## BaTeF6 (space group P21/c)
DFT (r2SCAN) results
bulk modulus: 34 GPa

## BaNiRuGe2 (space group I-4m2)
SevenNet-0 (machine-learned potential) results
remark: doubtful: it relaxed to a cell whose proportions differ from the given one's by over 8%
bulk modulus: 58 GPa

## Ag9Cu (space group P4/m)
GFN1-xTB (tight binding) results
bulk modulus: 110 GPa

## Ga2Rh3Ti3 (space group R3m)
DFT (r2SCAN) results
bulk modulus: 184 GPa

## cubic perovskite barium zirconate
DFT (r2SCAN) results
bulk modulus: 163 GPa

## Zn3Co2Zr3 (space group P-62m)
DFT (r2SCAN) results
bulk modulus: 115 GPa

## A15 Nb3Si
DFT (r2SCAN) results
bulk modulus: 186 GPa

## YCo3P2 (space group Pmmn)
DFT (r2SCAN) results
bulk modulus: 183 GPa

## In4Pd5Ba2 (space group Fmmm)
DFT (r2SCAN) results
bulk modulus: 70 GPa

## TmY7Ac8O24 (space group P1)
DFT (r2SCAN) results
bulk modulus: 131 GPa

## RhCuNa2Cl6 (space group R3)
PET-OMat-S+D3(BJ) (machine-learned potential) results
remark: doubtful: it relaxed to a cell whose proportions differ from the given one's by over 8%
bulk modulus: 26 GPa

## niobium tetraiodide (space group Cmc21)
r2SCAN+D4 results
bulk modulus: 14 GPa

## C12H17OP (space group P21)
r2SCAN+rVV10 results
bulk modulus: 12 GPa

## MnCrTa4 (space group P4/mmm)
DFT (r2SCAN) results
bulk modulus: 222 GPa

## Ti4C2PSe (space group P-6m2)
hybrid DFT (HSE06) results
bulk modulus: 195 GPa

## TaCaNO2 (space group P4/mmm)
SevenNet-l3i5 (machine-learned potential) results
bulk modulus: 201 GPa

## InBiNb2O8 (space group I-4)
CHGNet 0.3.0+D3(BJ) (machine-learned potential) results
bulk modulus: 137 GPa

## Ga8Pt5Cs (space group P4/mbm)
DFT (r2SCAN) results
bulk modulus: 50 GPa

## CdLiCsTe2 (space group I-4m2)
MACE-MPA-0+D3(BJ) (machine-learned potential) results
bulk modulus: 19 GPa

## Ga3ZnCa (space group I4mm)
DFT (r2SCAN) results
bulk modulus: 64 GPa

## BNbO4 (space group F-43m)
SOGGA11 results
bulk modulus: 134 GPa

## Eu2Zn2GeSn (space group P-6m2)
hybrid DFT (HSE06) results
remark: doubtful: it relaxed to a cell whose proportions differ from the given one's by over 8%
bulk modulus: 43 GPa

## NiAs-type MgSe (space group P63/mmc)
r2SCAN+rVV10 results
bulk modulus: 63 GPa
lab value: MgSe (Fm-3m): bulk modulus = 62.8 GPa (powder, energy-dispersive X-ray diffraction under pressure)

## AlFeLi2O4 (space group C2221)
r2SCAN+U results
bulk modulus: 92 GPa

## BaSn2F6 (space group C2/c)
DFT (r2SCAN) results
bulk modulus: 29 GPa

## AlIrCe (space group Pnma)
DFT (r2SCAN) results
bulk modulus: 118 GPa

## Zr7PtO16 (space group P1)
DFT (r2SCAN) results
bulk modulus: 217 GPa

## InMg2SbO6 (space group R3)
DFT (r2SCAN) results
bulk modulus: 167 GPa

## IrRb4S4 (space group C2/m), on the lattice of Cs4IrS4
DFT (PBEsol) results
bulk modulus: 11 GPa

## Ga3Ti2Zr3 (space group P63/mcm)
DFT (r2SCAN) results
bulk modulus: 118 GPa

## BeMgTe2 (space group I-42d)
DFT (r2SCAN) results
bulk modulus: 47 GPa

## Al (space group Fm-3m)
EAM (force field) results
bulk modulus: 81 GPa
lab value: bulk modulus = 70 GPa